Simulation summary

r2SCAN meta-GGA predicts that corundum-type Mg4Nb2O9 has a mass per unit volume of 4.39 g/cm^3, a formation energy ΔEcp relative to the most competing phases of -16 meV atom⁻¹ and a cohesive energy of 6.02 eV/atom. DFT-LDA gives galena (PbS) (space group Fm-3m, #225) (+1.2% (001) biaxial strain) a total energy per atom referenced to zero strain of 3.421 meV atom⁻¹ and a mean in-plane normal stress in the tension-positive convention of 1.855 GPa. r2SCAN meta-GGA gives Cs4Cu3F10 (space group C2, #5) a mean atomic volume of 18 A^3/atom. Experimentally, Cs4Cu3F10 (P-1) has a volume of 18.43 Å³/atom (diffraction). r2SCAN+rVV10 predicts that Tl3Be2Br11 (space group P321) has a ΔHf of -0.8 eV/atom.